* monoclinic As2Nb in C2/m, no. 12, biaxially strained by +0.5% in the (001) plane: PBEsol+DMFT electronic heat capacity coefficient γ 0.531 mJ/(mol K²) [experimental value: As2Nb (C2/m): Sommerfeld coefficient = 0.45 mJ/(mol K²) (from the specific heat, on a single crystal)]